DFT results

Experiment gives Sr4Ti3O10 (I4/mmm) an electronic permittivity of 4.7 (powder, infrared reflectivity fit). We ran GGA-PBEsol on tetragonal Sr4Ti3O10 (I4/mmm) and found that its lowest optical phonon at the zone centre (negative if imaginary) is 42.27 cm⁻¹, its mean electronic relative permittivity is 5.658, its long-wavelength refractive index (mean over directions) is 2.379 and its birefringence (extraordinary less ordinary index) is -0.049.

We ran HSE on orthorhombic Ti5Te (Cmmm) (pressurized to 4 GPa) and found that its lowest optical phonon at the zone centre (negative if imaginary) is 142.7 cm⁻¹.

When rhombohedral NaAlSbH (R3m) is calculated with GGA-PBEsol (remark: doubtful), the lowest optical phonon at the zone centre (negative if imaginary) is 75.95 cm⁻¹.

When tetragonal Mg2SSe (I-42d) is calculated with GGA-PBEsol, the lowest optical phonon at the zone centre (negative if imaginary) is 86.02 cm⁻¹, the mean lattice thermal conductivity at 300 K is 10.37 W/(m K), the lattice thermal conductivity across the c axis at 300 K is 10.34 W/(m K), the lattice thermal conductivity along the c axis at 300 K is 10.43 W/(m K) and the mean lattice thermal conductivity at 300 K with a single isotope of each element is 10.80 W/(m K).

We ran GGA-PBEsol on HfZrO4 (HZO) (I41/a) (-1% equibiaxial strain in (001)) and found that its lowest optical phonon at the zone centre (negative if imaginary) is 90.89 cm⁻¹, its mean electronic relative permittivity is 5.358, its long-wavelength refractive index (mean over directions) is 2.315 and its birefringence (extraordinary less ordinary index) is -0.092.

We ran PET-OMAD-S (machine-learned potential) on tetragonal Hf3Pt3Ge2C (I-4m2) and found that its lowest optical phonon at the zone centre (negative if imaginary) is 31.78 cm⁻¹.

When SrMg4Ga2 (Cmmm) is calculated with PET-OMAD-S (machine-learned potential), the lowest optical phonon at the zone centre (negative if imaginary) is 77.60 cm⁻¹.

When CaAl2O4 (P21/c) is measured, the refractive index is 1.643 (at 589 nm). We ran GGA-PBEsol on monoclinic CaAl2O4 (monocalcium aluminate) (P21/m) and found that its lowest optical phonon at the zone centre (negative if imaginary) is 151.5 cm⁻¹, its mean electronic relative permittivity is 3.315 and its long-wavelength refractive index (mean over directions) is 1.821.

We ran MACE-MPA-0 (machine-learned potential) on cubic BaAlZn2 (Fm-3m) and found that its lowest optical phonon at the zone centre (negative if imaginary) is 86.39 cm⁻¹.

We ran HSE on AlB2-type zirconium diboride ([11-20]–[1-100] shear strain: +2.25%) and found that its lowest optical phonon at the zone centre (negative if imaginary) is 460.0 cm⁻¹.

When rhombohedral Cd3HgS2Te2 (R3m) is calculated with PBEsol+D3(BJ), the lowest optical phonon at the zone centre (negative if imaginary) is 14.47 cm⁻¹.

We ran PBEsol+D3 on trigonal CdSnCl6 (P312) and found that its lowest optical phonon at the zone centre (negative if imaginary) is 35.61 cm⁻¹.

When hexagonal BaNi (P63/mmc) is calculated with HSE, the lowest optical phonon at the zone centre (negative if imaginary) is 53.25 cm⁻¹.

When tetragonal TiRh4Zn2Ga (P4/mmm) is calculated with PET-OMat-S (machine-learned potential), the lowest optical phonon at the zone centre (negative if imaginary) is 109.1 cm⁻¹.

When In2AlBAs4 (Amm2) (on the lattice of In2AlBP4) is calculated with r²SCAN, the lowest optical phonon at the zone centre (negative if imaginary) is 34.90 cm⁻¹.

Experiment gives InSe (R3m) a thermal conductivity of 8.5 W/(m K) (in the basal plane, 295 K, beam-offset time-domain thermoreflectance). Experiment gives InSe (γ, R3m) a thermal conductivity of 10.42 W/(m K) (in the basal plane). We ran rev-vdW-DF2 on ε-indium monoselenide and found that its lowest optical phonon at the zone centre (negative if imaginary) is 13.67 cm⁻¹, its mean lattice thermal conductivity at 300 K is 6.373 W/(m K), its lattice thermal conductivity across the c axis at 300 K is 8.926 W/(m K) and its mean lattice thermal conductivity at 300 K with a single isotope of each element is 6.487 W/(m K).